Measured properties

formula	cell volume V (experimental)
Ca3Cr2(SiO4)3 (Ia-3d, Z = 8)	1726 Å³, or 10.79 Å³ per atom
Li8PuO6 (hexagonal, R-3, hexagonal axes, 45 atoms per cell)	439.4 Å³, or 9.76 Å³ per atom
SnBi2Te4 (R-3m, hexagonal axes, 21 atoms per cell, powder X-ray diffraction at room temperature)	699 Å³, or 33.28 Å³ per atom
C11H16N2O6Zn (P1, Z = 1, 296 K, diffraction)	323.8 Å³, or 9.00 Å³ per atom
La3Pt4Zn4 (Immm, Z = 2, single crystal, single-crystal X-ray diffraction)	447.7 Å³, or 20.35 Å³ per atom
LiCl (Fm-3m, Z = 4)	132.7 Å³, or 16.58 Å³ per atom
CeAgAs2 (P4/nmm, 8 atoms per cell, Guinier powder XRD)	174.9 Å³, or 21.86 Å³ per atom
BaZn2As2 (Pnma, 20 atoms per cell, diffraction)	463.7 Å³, or 23.19 Å³ per atom
LaVO3 (orthorhombic perovskite, Pnma, 20 atoms per cell, 300 K, diffraction)	241.9 Å³, or 12.09 Å³ per atom
SbICl8 (P41, 40 atoms per cell, diffraction)	1179 Å³, or 29.48 Å³ per atom
YCo2 (MgCu2 type, Fd-3m, 24 atoms per cell)	376.5 Å³, or 15.69 Å³ per atom
Au (fcc, Fm-3m, 4 atoms per cell)	67.82 Å³, or 16.95 Å³ per atom
Na2S (Fm-3m, Z = 4, diffraction)	277.9 Å³, or 23.16 Å³ per atom
KTbH2C2SO9 (P21/c, Z = 4, 113 K, diffraction)	747.7 Å³, or 11.68 Å³ per atom
H6C3NClO (P21/c, 48 atoms per cell, 296 K, diffraction)	505.3 Å³, or 10.53 Å³ per atom
CeCd (Pm-3m, Z = 1, diffraction)	57.51 Å³, or 28.76 Å³ per atom
Tl2SnS3 (C2/m, 24 atoms per cell, diffraction)	651.6 Å³, or 27.15 Å³ per atom
BH10CN3 (I41/amd, 120 atoms per cell, 296 K, diffraction)	1100 Å³, or 9.17 Å³ per atom
PrNi2B2C (tetragonal body-centred borocarbide, I4/mmm, 12 atoms per cell, single crystal, single-crystal X-ray diffraction)	136.7 Å³, or 11.39 Å³ per atom
ZrRe2 (C14, P63/mmc, Z = 4)	206.1 Å³, or 17.17 Å³ per atom
Tl3AsS3 (R3m, hexagonal axes, Z = 3, diffraction)	554.5 Å³, or 26.41 Å³ per atom
Ba2GeS4 (Pnma, 28 atoms per cell, diffraction)	753.6 Å³, or 26.92 Å³ per atom
CsNiF3 (P63/mmc, 10 atoms per cell, diffraction)	176 Å³, or 17.60 Å³ per atom
Y2Ni17 (P63/mmc, 38 atoms per cell)	480.5 Å³, or 12.64 Å³ per atom